Simulation summary

Compound & Symmetry & Case & Functional & Result & lab value \\
\hline
CaSiH & Cmcm, No. 63 & - & r²SCAN & ΔE$_{f}$ -0.48 eV per atom & - \\
CsBH$_{4}$S$_{4}$ & Cc, No. 9 & - & r²SCAN & mean atomic volume 23.1 A^3/atom & - \\
BaTiN2 & I-42d & - & HSEsol & ΔE$_{f}$ -1.42 eV per atom & - \\
Ti$_{4}$O$_{5}$ (titanium oxide) & I4/m, No. 87 & - & r²SCAN & mass per unit volume 5.00 g cm⁻³; formation energy with respect to competing phases 56 meV/atom; E$_{coh}$ 6.61 eV per atom; electronic density of states at the Fermi level N(E$_{F}$) 0.39 per eV per atom & - \\
ZnBe3ReN5 & Cc & - & DD-r2SCANH with spin-orbit coupling & computed E$_{gap}$ 2.21 eV & - \\
KLiSe & P4/nmm & on the lattice of KLiTe & GGA-PBEsol & min. optical phonon freq. at Γ (imag. as negative) 62.98 cm⁻¹ & - \\
RaSrHfO4 & C2/m & - & r²SCAN & magnetic moment per atom 0.00 μ_B/atom & - \\
calcium cyanamide & R$\bar{3}$m, No. 166 & pressurized to 20 GPa & PET-OMAD-S (machine-learned potential) & mean atomic volume 11.7 A^3/atom & CaCN2 (R-3m) at ambient pressure: volume 14.54 Å³/atom (diffraction) \\